Computed values

At the HSE12s level, Zr2Ag2AlGa in P-6m2 shows a density of states within about 0.4 eV of the Fermi level of 0.508 states/eV per atom.
At the r2SCAN + spin-orbit coupling level, holes in cubic CsSnCl3 in Pm-3m (remark: The undoped crystal's own electrons and holes change the coefficient by 10 μV/K or more up to 10¹⁸ per cm³ at 900 K, and the second set's often at heavier doping and lower temperature too. Those values hang on the gap, and on giving electrons and holes the same relaxation time. r2SCAN usually makes a gap too narrow. HSE06 gives these bands a gap of 0.81 eV) shows a Seebeck coefficient at 900 K (doping 1e+18 per cm³) of 296 μV/K and a Seebeck coefficient at 900 K (doping 1e+19 per cm³) of 162 μV/K.
At the PET-MAD-S 1.6 (machine-learned potential) level, W4C3 in Cmmm shows a volume of 11.1 Å³/atom.
According to r2SCAN+rVV10, Cs2ZnSnCl6 in Fm-3m has a mean electron mass of 0.33 m_e.
According to r2SCAN+rVV10, Ag2PtSe3 in P-31m (non-spin-polarized) has a density of 7.90 g/cm³ and a cohesive energy of 3.64 eV/atom.
At the DFT-PBEsol level, K2CdGeO4 in I-4 shows a static permittivity of 13.0.
According to DFT (r2SCAN), a (001) slab of Hg2ReO5 in P-1 has a surface ionization energy of 8.32 eV.
At the r2SCAN+rVV10 level, I4/mmm In(110) on Pbca HfO2(010), fit 2 shows a shortest distance across of 2.26 Å and an interface dipole of -0.168 eV.
According to DFT (r2SCAN), Hf10Rh4Zn in I4/mmm has a net moment of 0.00 μB/atom.
According to vdW-DF2, BiSb3As4Se4 in Cm has an energy of formation of -0.11 eV/atom.
According to DFT (r2SCAN), Ca3Pd2Ga7 in R-3m has an electrons per atom (filled shells, Pd 4d) of 9.4, a band centre from the Fermi level (filled shells, Pd 4d) of -3.31 eV, an electrons per atom (filled shells, Ga 4s) of 1.2, a band centre from the Fermi level (filled shells, Ga 4s) of -6.39 eV, an electrons per atom (filled shells, Ga 4p) of 2.4 and a band centre from the Fermi level (filled shells, Ga 4p) of -3.14 eV.
At the r2SCAN+U level, KCuP3O9 in P1 shows a mean Bader basin volume (K) of 19.8 Å³, a mean Bader basin volume (Cu) of 8.7 Å³, a mean Bader basin volume (P) of 3.0 Å³ and a mean Bader basin volume (O) of 16.4 Å³.
At the DFT (r2SCAN) level, Ce3Tl in Pm-3m shows an energy of formation of -0.27 eV/atom.
According to r2SCAN+rVV10, InSn2Bi in I-42d has a permittivity at 633 nm (ε1) of 12 and a permittivity at 633 nm (ε2) of 15.
At the r2SCAN+rVV10 level, Ti2GaN in R-3m (+1.5% shear strain between [1-100] and [0001]) shows a density of states within about 0.2 eV of the Fermi level of 0.397 states/eV per atom, a mean Fermi velocity of 3.615 10⁵ m/s, an energy relative to the unstrained cell of 0.957 meV/atom and a shear stress of 1.617 GPa.
According to r2SCAN with HSE06 band edges, the Mg_Zn defect in MgZn7O8 in P3m1 (Wyckoff position 1b at (1/3, 2/3, 0.5), growth conditions that minimize the defect formation energy) has a formation energy with Fermi level in mid gap of 0.10 eV.
According to BLYP+U, HfTiN2O in I4mm has a volume of 16.5 Å³/atom.
At the DFT (r2SCAN) level, Sr2ZnWO6 in I4/m shows a volume of 12.5 Å³/atom. In the lab, Sr2ZnWO6 (Fm-3m) shows a volume of 12.59 Å³/atom (diffraction).
According to hybrid DFT (HSE06), Ca5Bi3O in I4/mcm has a computed band gap of 0.00 eV.
At the r2SCAN+rVV10 level, I4/mmm Ca4P2O(001) on Ia-3 Lu2O3(100) shows a work of separation of 1.91 J/m², a shortest distance across of 2.20 Å and an interface dipole of 1.68 eV.
According to r2SCAN+rVV10, Bi4Sb3Te in Pm has an energy of formation of -0.01 eV/atom.
According to DFT (r2SCAN), AgMnIn4S8 in R3m (at a temperature of 300 K) has a frequency below which heat is carried in 100 nm grains (50%) of 38 cm-1 and a frequency below which heat is carried in 100 nm grains (90%) of 122 cm-1.
At the DFT (r2SCAN) level, a (001) slab of molybdenum borosilicide in I4/mcm (Si-terminated, with 2 Mo beneath) shows a work function of 4.82 eV.
At the r2SCAN with HSE06 band edges level, the H_i defect in pyrochlore lutetium stannate shows a transition level above valence band (+1/-1) of 3.37 eV and a transition level below conduction band (+1/-1) of 1.04 eV.